DFT results

Calculations on B1 sodium bromide (NaBr) with DFT (PBEsol) yield an isotropically averaged linear thermal expansion coefficient (TEC) at room temperature of 38.94 ppm/°C, a Gruneisen gamma at room temperature of 1.628, a C_p at room temperature of 51.36 J/(mol K) and an entropy at 298.15 K of 86.30 J/(mol K). In experiments on it, the linear thermal expansion coefficient is 42 10⁻⁶/K (300 K), the Grüneisen parameter is 1.733 (rock salt, 295 K), the heat capacity is 51.4 J/(mol K) (298.15 K, evaluated compilation) and the standard entropy is 86.82 J/(mol K) (B1, 298 K).